monoclinic BaCO₃ by PET-OMAD-S (machine-learned potential) -> lowest q = 0 optical phonon frequency ν_opt (minus sign if imaginary) 63.70 cm^-1, orientation-averaged linear thermal expansion coefficient αL(300 K) 15.23 ppm/K, overall Grueneisen parameter (T = 300 K) 1.124, Cp(300 K) 85.45 J/(mol K), S at 298.15 K 115.30 J/(mol K); vs observed: BaCO3 (Pnma): linear thermal expansion coefficient 23.2 10⁻⁶/K (powder, 298 to 1067 K, synchrotron X-ray diffraction), heat capacity 85.35 J/(mol K) (298 K), standard entropy 112.1 J/(mol K) (298 K)
Co₃Pd [Pm3̄m, No. 221], (1 1 1) facet, 6.2 Å film by PBEsol+DMFT -> electronic specific heat coefficient Cel/T 200.24 mJ/(mol K²)
CaFeIrGe₂ [I4̄m2, No. 119] by PBEsol+DMFT -> electronic specific heat coefficient Cel/T 26.115 mJ/(mol K²)
BaSr₂O₃ [P3̄m1, No. 164] by r²SCAN -> heat capacity at constant volume (50 K) 35.4 J/(mol K), heat capacity at constant volume (100 K) 82.8 J/(mol K), heat capacity at constant volume (200 K) 123.6 J/(mol K), heat capacity at constant volume (298 K) 136.8 J/(mol K), heat capacity at constant volume (600 K) 146.4 J/(mol K), heat capacity at constant volume (1000 K) 148.2 J/(mol K)
PdAuBi2 [P-3m1] by r²SCAN -> ΔE_hull 0.0 meV atom⁻¹, atomisation energy per atom 3.20 eV atom⁻¹, electronic DOS g(EF) 0.39 per eV per atom, bare Sommerfeld coefficient 3.68 mJ/(mol K²), mass per unit volume 12.38 g/cm^3, SOC-corrected formation energy -0.125 eV atom⁻¹
SrRh₂Ge₂ [I4/mmm, No. 139] by r²SCAN -> ΔE_hull 0.0 meV atom⁻¹, atomisation energy per atom 4.94 eV atom⁻¹, electronic DOS g(EF) 0.27 per eV per atom, bare Sommerfeld coefficient 3.15 mJ/(mol K²), mass per unit volume 7.64 g/cm^3
CaCo₄Sn₆ [I4̄2m, No. 121], (0 0 1) facet, 9.3 Å film by PBEsol+DMFT -> electronic specific heat coefficient Cel/T 8.03 mJ/(mol K²)
SrRu₂Sn₃ [Cmcm, No. 63] by r²SCAN -> ΔE_hull 97 meV atom⁻¹, atomisation energy per atom 4.28 eV atom⁻¹, electronic DOS g(EF) 0.56 per eV per atom, bare Sommerfeld coefficient 7.86 mJ/(mol K²), mass per unit volume 8.00 g/cm^3, SOC-corrected formation energy -0.255 eV atom⁻¹
rock-salt ZrN [Fm-3m] by r²SCAN -> superconducting gap Δ 2.2 meV, relative variation of the superconducting energy gap Δ 46 %, superconducting London penetration depth 30 nm, coherence length 56 nm, electronic heat capacity coefficient renormalised by electron-phonon coupling 2.8 mJ/(K² mol of formula units), density of states at the Fermi level for both spins 0.32 per eV per atom; vs observed: Sommerfeld coefficient 2.66 mJ/(mol K²) (B1, low-temperature specific heat)
Sc5Ag4Ga [P4/mmm] by r²SCAN -> ΔE_hull 14 meV atom⁻¹, atomisation energy per atom 3.80 eV atom⁻¹, electronic DOS g(EF) 0.68 per eV per atom, bare Sommerfeld coefficient 15.9 mJ/(mol K²), mass per unit volume 6.13 g/cm^3
Y2CuAg [Amm2] by r²SCAN -> ΔE_hull 40 meV atom⁻¹, atomisation energy per atom 3.99 eV atom⁻¹, electronic DOS g(EF) 0.86 per eV per atom, bare Sommerfeld coefficient 8.12 mJ/(mol K²), mass per unit volume 6.25 g/cm^3
Mg₂Co₃CrS₈ [R3̄m, No. 166] by r²SCAN -> heat capacity at constant volume (50 K) 34 J/(mol K), heat capacity at constant volume (100 K) 127 J/(mol K), heat capacity at constant volume (200 K) 253 J/(mol K), heat capacity at constant volume (298 K) 300 J/(mol K), heat capacity at constant volume (600 K) 336 J/(mol K), heat capacity at constant volume (1000 K) 344 J/(mol K)
ZrTiPt [Imma] by PBEsol+DMFT -> electronic specific heat coefficient Cel/T 7.089 mJ/(mol K²)
V₂RhIr [P4/mmm, No. 123] by r²SCAN -> ΔE_hull 41 meV atom⁻¹, atomisation energy per atom 5.97 eV atom⁻¹, electronic DOS g(EF) 0.82 per eV per atom, bare Sommerfeld coefficient 7.76 mJ/(mol K²), mass per unit volume 12.14 g/cm^3, SOC-corrected formation energy -0.489 eV atom⁻¹
ZrPd [Pmma, No. 51] by r²SCAN -> ΔE_hull 61 meV atom⁻¹, atomisation energy per atom 5.51 eV atom⁻¹, electronic DOS g(EF) 0.90 per eV per atom, bare Sommerfeld coefficient 4.24 mJ/(mol K²), mass per unit volume 8.96 g/cm^3
Sr4PdPt [P4/mmm] by r²SCAN -> ΔE_hull 28 meV atom⁻¹, atomisation energy per atom 3.39 eV atom⁻¹, electronic DOS g(EF) 0.15 per eV per atom, bare Sommerfeld coefficient 2.16 mJ/(mol K²), mass per unit volume 5.34 g/cm^3, SOC-corrected formation energy -0.547 eV atom⁻¹
GeRuTe [P2₁/c, No. 14] by r²SCAN -> heat capacity at constant volume (50 K) 17.1 J/(mol K), heat capacity at constant volume (100 K) 45.3 J/(mol K), heat capacity at constant volume (200 K) 65.1 J/(mol K), heat capacity at constant volume (298 K) 70.2 J/(mol K), heat capacity at constant volume (600 K) 73.5 J/(mol K), heat capacity at constant volume (1000 K) 74.4 J/(mol K)
LiBa₃Re₂O₉ [P3̄m1, No. 164] by r²SCAN -> ΔE_hull 14 meV atom⁻¹, atomisation energy per atom 5.72 eV atom⁻¹, electronic DOS g(EF) 0.13 per eV per atom, bare Sommerfeld coefficient 4.5 mJ/(mol K²), mass per unit volume 7.80 g/cm^3, SOC-corrected formation energy -2.494 eV atom⁻¹
V₂Mn [I4/mmm, No. 139] by PBEsol+DMFT -> electronic specific heat coefficient Cel/T 4.134 mJ/(mol K²)
MnCrVSe₄ [Cm, No. 8] by r²SCAN -> heat capacity at constant volume (50 K) 51.1 J/(mol K), heat capacity at constant volume (100 K) 114.8 J/(mol K), heat capacity at constant volume (200 K) 155.4 J/(mol K), heat capacity at constant volume (298 K) 165.2 J/(mol K), heat capacity at constant volume (600 K) 172.2 J/(mol K), heat capacity at constant volume (1000 K) 173.6 J/(mol K)
Co₈Au [I4/mmm, No. 139] by PBEsol+DMFT -> electronic specific heat coefficient Cel/T 151.02 mJ/(mol K²)
La₄SbTe₃ [Cmmm, No. 65] by r2SCAN+rVV10 -> ΔE_hull 0.0 meV atom⁻¹, atomisation energy per atom 5.19 eV atom⁻¹, electronic DOS g(EF) 0.54 per eV per atom, bare Sommerfeld coefficient 10.16 mJ/(mol K²), mass per unit volume 6.47 g/cm^3, SOC-corrected formation energy -1.784 eV atom⁻¹
RhAsS [Pca21] by r²SCAN -> heat capacity at constant volume (50 K) 8.1 J/(mol K), heat capacity at constant volume (100 K) 30.9 J/(mol K), heat capacity at constant volume (200 K) 57.0 J/(mol K), heat capacity at constant volume (298 K) 65.7 J/(mol K), heat capacity at constant volume (600 K) 72.3 J/(mol K), heat capacity at constant volume (1000 K) 73.8 J/(mol K)
Eu₂Sc₂Ge₂O [I4/mmm, No. 139] by r²SCAN -> ΔE_hull 0.0 meV atom⁻¹, atomisation energy per atom 4.92 eV atom⁻¹, electronic DOS g(EF) 0.17 per eV per atom, bare Sommerfeld coefficient 2.87 mJ/(mol K²), mass per unit volume 6.13 g/cm^3